Simulation summary

Compound; Space group; System; measured; Theory; Remark; Result
RuTlCsO₄; I4̄; 99Ru Mössbauer spectrum; -; r²SCAN+rVV10; -; "ruthenium isomer shift referenced to metallic ruthenium 0.44 mm/s; quadrupole coupling eQV_zz at the Ru site 0.23 mm/s; zz component of the Ru electric-field-gradient tensor in its principal axis system 2.93 ×10²¹ V/m²; EFG asymmetry (Ru) 0.00"
filled skutterudite Ru₄CeSb₁₂; -; -; -; r²SCAN; -; "average Bader volume of Ce 23.2 Å³; average Bader volume of Ru 19.3 Å³; average Bader volume of Sb 25.4 Å³"
BaGa2Si2O8; C2/c; F on O's site, site 8f at 0.14 0.05 0.4; -; r²SCAN with HSE06 band edges; -; "ZPL (h⁺ capture at q = -1) 4.20 eV; relaxation energy for hole capture in charge state -1 2.25 eV; luminescence band maximum for radiative capture of a hole by the defect with charge -1 1.96 eV; emission FWHM at 300 K for hole capture in charge state -1 0.92 eV"
FeCo7Pd4; P3m1; -; -; LDA; doubtful: it includes the strain energy of another functional's geometry; ΔEf 0.13 eV/atom
CuZr₄Si; P4/mcc; -; -; r²SCAN; -; average volume per atom 19.3 Å^3/atom
full-Heusler Pd₂YSb(100) surface; -; terminated by a half layer of Pd over YSb; -; r²SCAN; -; work function 3.77 eV
Ru₄MnSc₃; P4/mmm; -; -; r²SCAN; -; "Drude plasma frequency 5.17 eV; rms Fermi velocity ⟨v_F²⟩^(1/2) 5.30 ×10⁵ m/s; product of resistivity and mean free path 10.9 ×10⁻¹⁶ Ω m²; minimum plasma frequency 3.98 eV; highest plasma frequency ωp in any direction 5.67 eV; figure of merit ρλ along the optimal transport axis 9.24 ×10⁻¹⁶ Ω m²"
V2O; P-3m1; -; -; r²SCAN; doubtful: two programs disagree under PBEsol; lattice parameter c 5.041 Å
Re₄PrSi₂; Cmmm; -; -; r²SCAN; metallic, and in good metals electrons carry most of the heat; "B/G 1.50; longitudinal sound velocity 5.08 km/s; transverse elastic wave velocity vt 3.02 km/s; mean sound speed 3.34 km/s; Debye temperature (ΘD) 385 K; glass limit of κ_lat 0.93 W/m-K"
chalcopyrite Ga₀.₅Al₀.₅N; -; oxygen replacing nitrogen, in the growth that favours it most; -; r²SCAN with HSE06 band edges; further charges may be stable; ΔHf (EF = E_VBM + Eg/2) 0.27 eV
ordered AgTe₀.₅S₀.₅; Cmc2₁; -; -; r²SCAN+rVV10; -; calculated band gap 0.00 eV
MgZnTe2; I-42d; interstitial H, in the growth that favours it most; -; r²SCAN+rVV10 with HSE06 band edges; -; ΔHf (EF = E_VBM + Eg/2) 1.80 eV
NaTbGeO4; Pnma; -; -; r²SCAN; -; conduction-band effective mass 0.45 mₑ
NiAlO2; P21/m; u: 11.0, double counting: following, bands: r2scan, kelvin: 600; -; r²SCAN+DMFT at 600 K with U = 11 eV; -; magnetic-ion share of the DMFT DOS at the gap edge where that share is smaller (0 if gapless or if a wide band sets the gap) 0.00 %
Ca₂RbCl₅; Immm; -; -; r²SCAN + SOC; -; "spin splitting of the valence band 0.00 meV; spin-splitting parameter α of the valence band 0.00 eV Å; conduction-band spin splitting 0.00 meV; conduction-band spin-splitting constant α 0.00 eV Å"
tetragonal lutetium phosphate (110)/orthorhombic silicon diselenide (100) stack; -; -; -; r²SCAN+rVV10 with HSE06 band edges; -; "valence band discontinuity ΔEv (positive if higher in LuPO₄) -2.24 eV; conduction band discontinuity ΔEc (positive if higher in LuPO₄) 3.40 eV"
Sr2Ru2Ge2C; C2/m; 99Ru Mössbauer spectrum; -; r²SCAN; -; "ruthenium isomer shift referenced to metallic ruthenium -0.15 mm/s; quadrupole coupling eQV_zz at the Ru site 0.17 mm/s; zz component of the Ru electric-field-gradient tensor in its principal axis system 2.24 ×10²¹ V/m²; EFG asymmetry (Ru) 0.86"
PdGe2; Cmce; +1.5% uniaxial strain along [001]; -; HSE06; -; average volume per atom 17.4 Å^3/atom
B2 RuSc; -; -; volume 16.43 Å³/atom (diffraction); MS0; -; average volume per atom 16.4 Å^3/atom
iron thiogallate (FeGa₂S₄); P3̄m1; spins alternating (10-10) planes; -; SOGGA11; doubtful: it includes the strain energy of another functional's geometry; ΔE relative to the FM-initialized calculation 13.68 meV per Fe atom
Rb₂Bi₂Se₃O₉F₂; Cm; tin replacing bismuth, site 2a at 0.71 0 0.18, in the growth that favours it most; -; r²SCAN with HSE06 band edges; -; "formation energy at the VBM for charge state +1 -1.36 eV; formation energy at the VBM for charge state 0 1.75 eV; formation energy at the VBM for charge state -1 3.68 eV"
C₁₈H₁₀Cl₈CuF₄N₂S₂; P1̄; -; -; r²SCAN+rVV10; -; "nearest-neighbour bond length d(H–C) 1.08 Å; nearest-neighbour bond length d(C–F) 1.33 Å; nearest-neighbour bond length d(N–C) 1.34 Å; nearest-neighbour spacing d(C–C) 1.38 Å; nearest-neighbour bond length d(C–Cl) 1.77 Å; nearest-neighbour bond length d(C–S) 1.77 Å"
Mg2Pb2P3As; C2; on the lattice of Mg2Sn2P3As; -; r²SCAN; -; "Hill shear modulus 22.98 GPa; E_VRH 61.81 GPa; ν_VRH 0.344; isotropic aggregate VP 4.356 km/s; transverse wave speed cT in a polycrystalline solid 2.122 km/s"
ordered ZnTe₀.₅Se₀.₅; I4̄2d; -; -; r²SCAN + SOC; -; intrinsic thermopower at 900 K -612 uV/K